| formula | space group | experiment | method | remark | lattice constant b [Å] |
|---|---|---|---|---|---|
| InNbO4 | C2/c | - | r2SCAN | doubtful: two programs disagree under PBEsol | 10.96 |
| AgSbO2 | C2/c | - | r2SCAN | doubtful: two programs disagree under PBEsol | 7.633 |
| ZnDyCsTe3 | Cmcm, no. 63 | a = 4.384, b = 16.709, c = 11.619 Å (153 K, diffraction, on the paper's own axes) | PBE | - | 17.344 |